Bi2Rh2O7 (Fd-3m, 88 atoms per cell, 295 K, neutron powder diffraction) | experimental | conventional cell volume 1085 Å³